formula & space group & system & theory & remark & result & measured \\
\hline
InMgTlBr6 & P312 & - & r2SCAN meta-GGA & - & r2SCAN gap without the coupling 2.74 eV & - \\
IrMgF6 & P312 & - & r2SCAN meta-GGA & - & energy above hull 15 meV/atom; cohesive energy 4.23 eV/atom; density 5.80 g/cm³; formation energy with spin-orbit coupling -2.501 eV/atom; cohesive energy with spin-orbit coupling 4.17 eV/atom & - \\
VLa3SrO8 & Cmcm & - & r2SCAN shifted to the HSE06 gap & - & refractive index at 589 nm (along a) 2.03; refractive index at 589 nm (along b) 2.00; refractive index at 589 nm (along c) 2.01 & - \\
MgGeTeO6 & P-31c & Co on Mg's site, in equilibrium with the phases into which the crystal would decompose & r2SCAN with HSE06 band edges & - & formation energy with Fermi level at valence band top (charge -1) 5.65 eV & - \\
SnGeO4 & Cmmm & - & HSE06 hybrid DFT & - & density 6.648 g/cm³; mean distance to the nearest neighbour 1.919 Å; lattice constant a 6.423 Å; lattice constant b 6.540 Å; lattice constant c 3.037 Å; mean distance from Ge to its 6 nearest neighbours 1.914 Å & - \\
SnSe2 & R-3m & at 4.5 GPa & r2SCAN+rVV10 & without LO-TO splitting & top optical phonon 261 cm-1 & - \\
AlNbPd2 & P4/mmm & - & r2SCAN, intrinsic part, bands filled at 300 K & - & spin Hall conductivity in r2SCAN with the spin along its own flow 206 ħ/e S/cm; spin Hall conductivity in r2SCAN 194 ħ/e S/cm & - \\
Co2V2Y & I4/mmm & - & r2SCAN meta-GGA & - & bulk modulus 147 GPa & - \\
Sc5CCl8 & C2/m & - & r2SCAN meta-GGA & - & volume 21 Å³/atom & - \\
LaRaF5 & C2/c & - & HSE06 hybrid DFT & - & computed band gap 8.9 eV & - \\
β-Si3N4 & - & defect pair of antisite silicon on the nitrogen sublattice and a nitrogen vacancy defect & r2SCAN meta-GGA & - & transition level above valence band (+3/+2) -0.37 eV; transition level above valence band (+2/+1) 0.96 eV; transition level above valence band (+1/0) 1.30 eV; transition level above valence band (0/-2) 2.97 eV; transition level above valence band (-2/-3) 4.74 eV & - \\
Sc6GeTe5 & C2/m & - & r2SCAN meta-GGA & - & interband ε2 (0.5 eV) 39; interband ε2 (0.75 eV) 21; interband ε2 (1 eV) 8.6; interband ε2 (1.25 eV) 6.1; interband ε2 (1.5 eV) 5.2; interband ε2 (2 eV) 5.9 & - \\
Al7Fe5Sc & Imm2 & - & r2SCAN meta-GGA & - & log moment slope with log volume 1.02; hydrostatic bulk modulus 127 GPa & - \\
AgAuCl6 & P312 & +2.25% isotropic strain within the (0001) plane & r2SCAN meta-GGA & - & energy relative to the unstrained cell 2.886 meV/atom; mean in-plane stress, positive in tension 0.980 GPa & - \\
Sr3GeO5 & P4/ncc & native germanium interstitial & HSE06 hybrid DFT & - & transition level above valence band (-1/-2) 3.99 eV; transition level below conduction band (-1/-2) 0.63 eV & - \\
Be4B & P4/nmm & - & SCAN & - & lattice constant a 3.342 Å; lattice constant c 7.009 Å & a = 3.369, c = 7.05 Å (diffraction) \\